According to HSE06, trigonal KTlHgF6 (space group P312) has a calculated bandgap energy of 4.17 eV.
According to HSE06, C4H2O3Cl2 (space group P-1) has a calculated bandgap energy of 4.65 eV.
At the PBE0 level, orthorhombic GeSi5 (space group C222) (ε_biax = +1.5% in the (001) plane) shows a calculated bandgap energy of 1.50 eV.
At the HSE06 level, monoclinic Ca(HSeO4)2·H2O (space group P21/c) shows a calculated bandgap energy of 5.83 eV.
According to HSEsol, triclinic Cs24Sn7Sb2Te23 (space group P1) has a calculated bandgap energy of 0.61 eV.
According to HSE06, LiHoAuAl (space group F-43m) (remark: 4f levels left out) has a calculated bandgap energy of 0.47 eV.
According to AM05, tetragonal TlGaTe2 (thallium gallium ditelluride) (space group I4/mcm) has a calculated bandgap energy of 0.32 eV. As measured, it has a band gap of 0.84 eV (thermal gap from electrical transport).
At the HSEsol level, a (10-10) slab of rhombohedral LiInSe2 (LISe) (space group R-3m) (d_slab = 5.6 Å) shows a calculated bandgap energy of 1.39 eV. When bulk LiInSe2 (Pna21) is measured, the band gap is 2.85 eV.
According to GLLB-SC, AlGaP2Te4Se4 (space group P1) (-0.5% uniaxial strain along [100]) has a calculated bandgap energy of 1.56 eV.
At the an optimally tuned hybrid with spin-orbit coupling level, rhombohedral Sr4HfO6 (space group R-3c) shows a calculated bandgap energy of 6.20 eV.
At the HSE06 level, Na2Sr3PbO6 (space group C2/m) shows a calculated bandgap energy of 2.88 eV.
At the r²SCAN level, SrO3 (space group Aea2) shows a calculated bandgap energy of 2.78 eV.
According to r²SCAN, the (100) surface of PtAu (space group Cmmm) (9.7 Å film) has a calculated bandgap energy of 0.00 eV. Experiment gives bulk Au0.5Pt0.5 (alloy) a band gap of 0 eV (metallic, no gap).
According to r2SCAN+rVV10, TiFe2Si (space group Fm-3m) has a calculated bandgap energy of 0.80 eV. Measurements on TiFe2Si (full Heusler L2_1, Fm-3m) find a band gap of 0.4 eV (film, 300 K, optical absorption).
At the HSE06 level, orthorhombic BaPb3Ti4O12 (space group Pmm2) shows a calculated bandgap energy of 3.13 eV.
At the HSE12 level, tetragonal FeBi2(101) surface (space group I4/mcm) (d_slab = 4.4 Å) shows a calculated bandgap energy of 0.00 eV.